First-principles data

evGW0 from r²SCAN gives Zn3Ta2O8 in C2/c, #15 a smallest direct gap from eigenvalue self-consistent GW0 of 6.18 eV. As measured, it has a band gap of 4.5 eV (powder, UV-Vis diffuse reflectance).